Fe2As in P4/nmm
functional: vdW-DF3-opt2
longitudinal acoustic velocity (vL): 5.05 km s⁻¹
speed of sound (shear): 2.22 km s⁻¹
Debye temperature θD: 318 K
experiment: Debye temperature = 296 K (polycrystal, calorimetric, low-temperature specific heat)

trigonal ZnMnTeO6 in P-31c, absolute temperature 600 K
functional: r2SCAN+U
50% quantile of the κL-weighted phonon frequency distribution for a 100 nm grain size: 91 cm⁻¹
90% quantile of the κL-weighted phonon frequency distribution for a 100 nm grain size: 350 cm⁻¹

orthorhombic Ce(AsO4)F in Pnma
functional: r2SCAN
principal EFG component Vzz at the F site: 6.00 ×10²¹ V/m²
asymmetry parameter η of the F EFG tensor: 0.52

orthorhombic AgCoPaO4 in Imma
functional: r2SCAN+U
mean Co spin moment together with the spin it induces in its surroundings: 3 μB